Calculations on NaKSe in F-43m with HSE06 yield a volume of 32.6 Å^3/atom. In the lab, NaKSe (Pnma) shows a volume of 28.00 Å³/atom (diffraction).